Simulation summary

At the PBEsol+DMFT level, nitrogen substituting for oxygen in anti-CdI2-type OTi₂ (space group P3̄m1, trigonal) (substituted fraction x = 1/9) shows a largest lasting moment of a d shell in the paramagnet of 0.078 μB and a largest instantaneous moment of a d shell of 1.579 μB.
At the r2SCAN+rVV10 and r2SCAN level, Be2(BO3)(OH)·H2O (space group P1) shows a largest longitudinal e of 0.66 C/m², a largest longitudinal d of 7.2 pC/N, a largest shear d of 15.2 pC/N, a size of hydrostatic d of 5.2 pC/N, a largest longitudinal g of 145 mV m/N and a largest thickness coupling k2 of 5.1 %.
According to r2SCAN+rVV10, monoclinic CuLa₄Te₃ (space group P2/c, monoclinic) has a resistivity times mean free path along worst axis of 66.3 ×10⁻¹⁶ Ω m² and a spin polarisation of current of -17 %.
According to DFT-PBEsol, rhombohedral C₃Lu₂N₆ (space group R32, rhombohedral) (biaxially strained by +2.25% in the (101̄0) plane, cell otherwise fixed) (remark: without LO-TO splitting) has a top optical phonon of 2022 cm-1. Experiment gives unstrained C3Lu2N6 (R-3c) a highest zone-centre phonon of 2080 cm⁻¹ (infrared).
At the r2SCAN+rVV10 level, F4̄3m AlP(110) deposited on F4̄3m CdTe(110) shows a work of separation of 0.56 J/m², a shortest distance across of 2.48 Å and an interface dipole of 0.58 eV.
At the DFT-r2SCAN level, orthorhombic CoSi₂ (space group Cmce, orthorhombic) shows a density of 5.213 g/cm³, a mean distance to the nearest neighbour of 2.322 Å, a lattice constant a of 10.33 Å, a lattice constant b of 5.325 Å, a lattice constant c of 5.331 Å and a mean distance from the Co site to its 9 nearest neighbours of 2.348 Å. In the lab, CoSi2 (cubic, Fm-3m) shows a density of 4.95 g/cm³.
At the PBEsol, harmonic, on the crystal relaxed again in that level, tetragonal SSiZr (space group P4/nmm, tetragonal) (remark: without LO-TO splitting) shows a top optical phonon of 364 cm-1. As measured, it has a highest zone-centre phonon of 347 cm⁻¹ (tetragonal PbFCl-type, single crystal, 300 K, Raman spectroscopy).
At the r2SCAN+rVV10 level, orthorhombic Ba₃I₂Tl (space group Immm, orthorhombic) shows an energy of formation of -1.27 eV/atom.
At the DFT-r2SCAN level, K2BaPuO4 (space group P2/m) shows an energy of formation of -2.58 eV/atom.
At the r2SCAN with HSE06 band edges level, an interstitial copper atom in wurtzite OZn (space group P6₃mc, hexagonal) (in the growth limit that most favours this defect) shows a formation energy with Fermi level at valence band top (charge +2) of 0.14 eV and a formation energy with Fermi level at valence band top (charge 0) of 3.22 eV.
At the r2SCAN+rVV10 level, Ca2SiSe4 (space group Ama2) (at 300 K) shows a frequency below which heat is carried (50%) of 49 cm-1 and a frequency below which heat is carried (90%) of 186 cm-1.
According to DFT-r2SCAN, the orthorhombic BeKO₄P (100) surface (space group Pna2₁, orthorhombic) has a surface ionization energy of 5.97 eV.
According to r2SCAN+rVV10, NpH2F4 (space group P2/m) has a site moments (Np) of 2.60 μB.
According to DFT-PBEsol, tetragonal AsCo₃Te₄ (space group I4̄2m, tetragonal) has a lowest optical phonon at the zone centre (negative if imaginary) of 22.45 cm⁻¹.
At the r2SCAN+rVV10 with HSE06 band edges level, a magnesium vacancy defect in tetragonal Cu₂MgSnTe₄ (space group I4̄2m, tetragonal) (remark: further charges may be stable) shows a transition level above valence band (0/-1) of 0.06 eV, a transition level below conduction band (0/-1) of 0.88 eV, a transition level above valence band (-1/-2) of 0.22 eV and a transition level below conduction band (-1/-2) of 0.71 eV.
At the DFT-r2SCAN level, orthorhombic CaLaNi (space group Cmcm, orthorhombic) shows a shear modulus of 11 GPa and a Young's modulus of 30 GPa.
At the vdW-DF2 level, Rb3Cd2Cl7 (space group I4/mmm) shows a mean electron mass of 0.41 m_e.
According to r2SCAN+rVV10, orthorhombic Ag₃AsSe₄ (space group Pmn2₁, orthorhombic) has an electrons per atom (filled shells, Ag 4d) of 9.8, a band centre from the valence band top (filled shells, Ag 4d) of -3.74 eV, an electrons per atom (filled shells, As 4s) of 1.5, a band centre from the valence band top (filled shells, As 4s) of -12.76 eV, an electrons per atom (filled shells, As 4p) of 2.9 and an electrons per atom (filled shells, Se 4p) of 4.6.
According to MACE-MPA-0 (machine-learned potential), K2BaIrO4 (space group I-4m2) (+2% biaxial strain in the (001) plane) has an energy relative to the unstrained cell of 5.819 meV/atom and a mean in-plane stress, positive in tension of 2.467 GPa.
According to r2SCAN + SOC, holes in hexagonal N₂WZn (space group P6₃mc, hexagonal) (remark: The undoped crystal's own electrons and holes change the coefficient by 10 μV/K or more up to 10¹⁹ per cm³ at 300 K, up to 10²⁰ at 600 K and up to 10²⁰ at 900 K, and the second set's often at heavier doping and lower temperature too. Those values, of which some even have their sign reversed, hang on the overlap, and on giving electrons and holes the same relaxation time. r2SCAN can close a real gap. HSE06 gives these bands a gap of 0.35 eV) has a Seebeck coefficient at 900 K (doping 1e+18 per cm³) of -80 μV/K and a Seebeck coefficient at 900 K (doping 1e+19 per cm³) of -72 μV/K.
At the DFT-PBEsol level, a (11-20) film of F₃Ni (≈10-Å-thick layer) shows a largest spin moment on one atom of 0.801 μB.
According to DFT-r2SCAN, orthorhombic B₂MoSc (space group Pmc2₁, orthorhombic) has a states at the Fermi level of 0.35 per eV per atom.
At the HSE06 + SOC level, tetragonal Cd₄MgTe₅ (space group I4̄m2, tetragonal) shows a undoped Seebeck coefficient with scattering by density of states (900 K) of -873 μV/K.
According to DFT-HSE06, orthorhombic PdY (space group Cmcm, orthorhombic) (uniaxial [010] strain of -1.2%) has a density of states within about 0.2 eV of the Fermi level of 0.539 states/eV per atom, a mean Fermi velocity of 5.587 10⁵ m/s, an energy relative to the unstrained cell of 0.781 meV/atom and a uniaxial stress, positive in tension of -0.938 GPa.
According to r2SCAN+rVV10, Pm3̄m YPd₃(100) deposited on C2/m Al₂O₃(100) (remark: this method failed a lab check: work of separation) has a work of separation of 0.97 J/m².
At the DFT-r2SCAN level, monoclinic La₃PdZn (space group C2/m, monoclinic) shows a permittivity at 633 nm (ε1) of -7.8 and a permittivity at 633 nm (ε2) of 23.
According to DFT-r2SCAN, orthorhombic Mg₃NP (space group Pnma, orthorhombic) has a shear modulus of 75.7 GPa, a Young's modulus of 180 GPa, a Poisson ratio of 0.19, a density of 2.72 g/cm³, a hydrostatic bulk modulus of 95.8 GPa and a universal anisotropy index of 0.11.
At the DFT-r2SCAN level, tetragonal F₆KRuTl (space group I4̄m2, tetragonal) shows a hole mass (in the ab plane) of 15 m_e.
According to DFT-r2SCAN, cubic AlSe₈V₄ (space group F4̄3m, cubic) has a bulk over shear modulus of 1.65, a longitudinal sound speed of 4.77 km/s, a transverse sound speed of 2.76 km/s, a mean sound speed of 3.06 km/s, a Debye temperature of 334 K and a minimum lattice thermal conductivity of 0.77 W/(m K).
At the r2SCAN+U level, monoclinic O₇Pb₂Pu₂ (space group Cm, monoclinic) shows a net spin moment (with spin-orbit coupling) of 5.69 μB per formula unit.
According to rVV10, a sheet of monoclinic MoNbS₃Se (space group Pm, monoclinic) (1-layer) has a cleavage energy of 0.50 J/m2.
At the DFT-r2SCAN level, tetragonal CuHfO₆Y₂ (space group P4/mmm, tetragonal) shows an energy of formation of -2.94 eV/atom.